Calculated properties

Ca2ZrHO2 (space group P4/nmm) by r2SCAN+rVV10 => ρ 4.17 g cm⁻³, energy above the lowest-energy combination of other phases 160 meV atom⁻¹, E_coh 5.27 eV per atom, N(E_F) 0.04 per eV per atom
LaPtSb (space group P63/mmc) by DFT-PBE => ρ 9.80 g cm⁻³, energy above the lowest-energy combination of other phases 7 meV atom⁻¹, E_coh 5.33 eV per atom, N(E_F) 0.30 per eV per atom
Cs2TiI2Br4 (space group I4/mmm) by r2SCAN+rVV10 => ρ 4.52 g cm⁻³, energy above the lowest-energy combination of other phases 6 meV atom⁻¹, E_coh 3.31 eV per atom
LaPdBi (space group P63mc) by DFT (r2SCAN) => ρ 9.51 g cm⁻³, energy above the lowest-energy combination of other phases 55 meV atom⁻¹, E_coh 4.49 eV per atom, N(E_F) 0.07 per eV per atom
Na2O2 (space group Pa-3) by DFT (r2SCAN) => ρ 2.41 g cm⁻³, energy above the lowest-energy combination of other phases 68 meV atom⁻¹, E_coh 3.09 eV per atom [experimental value: Na2O2 (hexagonal, P-62m): density = 2.55 g/cm³]
Pb2BiI (space group R-3m) by r2SCAN+rVV10 => ρ 8.46 g cm⁻³, energy above the lowest-energy combination of other phases 15 meV atom⁻¹, E_coh 2.79 eV per atom, N(E_F) 0.02 per eV per atom
Mo3Ag (space group Pm-3m) by DFT-PBEsol => ρ 10.68 g cm⁻³, mean nearest-neighbour (NN) spacing 2.792 angstrom, cell length a 3.948 angstrom, ⟨d⟩ from the Ag site to its 12 NNs 2.792 angstrom
TiMnCo2Sb2 (space group I-42d) by DFT-PBE => ρ 7.61 g cm⁻³, energy above the lowest-energy combination of other phases 43 meV atom⁻¹, E_coh 4.43 eV per atom, N(E_F) 0.54 per eV per atom
tetragonal BaFe2As2 by DFT (r2SCAN) (remark: doubtful: a missing or small moment may come from starting with too little spin, or none) => ρ 6.798 g cm⁻³, mean nearest-neighbour (NN) spacing 2.518 angstrom, cell length a 3.925 angstrom, lattice constant c 12.65 angstrom, ⟨d⟩ from the Fe site to its 4 NNs 2.296 angstrom [experimental value: a = 3.961, c = 13.02 Å (293 K, diffraction)]
Nd2(O2)3 (space group R-3c) by DFT (r2SCAN) => ρ 6.13 g cm⁻³, energy above the lowest-energy combination of other phases 129 meV atom⁻¹
3R-MoTe2 (space group R3m) by r2SCAN+rVV10 => ρ 7.53 g cm⁻³, energy above the lowest-energy combination of other phases -75 meV atom⁻¹, E_coh 3.97 eV per atom [experimental value: MoTe2 (2H (α), P63/mmc): density = 7.8 g/cm³; MoTe2 (P63/mmc): cohesive energy = 4.05 eV per atom (heats of formation)]
NaLu2HF6 (space group C2/m) by DFT (r2SCAN) => ρ 6.53 g cm⁻³, energy above the lowest-energy combination of other phases 40 meV atom⁻¹, E_coh 5.33 eV per atom